r2SCAN meta-GGA predicts that Ce1 K1 Ni1 S3 (Cmcm) has an effective DOS Nv (T = 300 K) of 2.7e+20 per cm³, a splitting between the top valence band and the next same-spin band of 0.00 eV and a magnitude of the VBM offset between spin channels of 0.42 eV.

r2SCAN meta-GGA predicts that Hf1 Ni5 Si1 (P4/mmm) has a hafnium electric field gradient (Vzz) of 3.01 ×10²¹ V/m², a Hf quadrupolar asymmetry parameter ηQ of 0.00, a Hf quadrupolar coupling magnitude of 245 MHz, a highest NQR transition frequency for Hf of 52.5 MHz, a silicon electric field gradient (Vzz) of 1.50 ×10²¹ V/m² and a Si quadrupolar asymmetry parameter ηQ of 0.00.

r²SCAN+U gives O7 P2 V1 (Fdd2) an average volume per atom of 13 Å^3/atom. Experimentally, O7 P2 V1 (P21) has a volume of 12.38 Å³/atom (diffraction).

vdW-DF-cx predicts that a Nb1 Ti1(110) slab (P4/mmm) (14.5 Å film) has a vacuum work function of 4.7 eV.

r2SCAN meta-GGA predicts that a random alloy of Ta2.5Nb2.5Si3 (I4/mcm) has a heat of mixing of -1.6 meV per atom, an interaction parameter Ω of -0.010 eV per shared site, a calculated density of 10.01 g/cc and an excess volume relative to Vegard's law of 0.0 %.

r²SCAN shifted to the HSE06 gap gives B8 Nd2 O15 (P2/c) (remark: 4f levels left out) a direct optical absorption onset E_onset at 1 μm⁻¹ of 7.26 eV, a calculated offset of the absorption onset above the band gap of 0.25 eV, a direct optical absorption onset E_onset at 10 μm⁻¹ of 7.75 eV, a 589 nm absorption coefficient due to k-conserving transitions of 0.00 per μm and an ideal solar cell efficiency for a 0.5 μm thick absorber with direct absorption only of 0.0 %.

r2SCAN meta-GGA gives Cs2 Li2 O4 Rh1 (Immm) a ΔE_hull of 63 meV per atom, a cohesive energy of 3.80 eV atom⁻¹ and a calculated density of 5.11 g/cc.

r2SCAN meta-GGA predicts that Au1 Hf1 In1 Zr1 (P4mm) has a reflectance (λ = 450 nm) of 44 %, a reflectance (λ = 550 nm) of 44 %, a reflectance (λ = 633 nm) of 50 % and a reflectance (λ = 650 nm) of 53 %.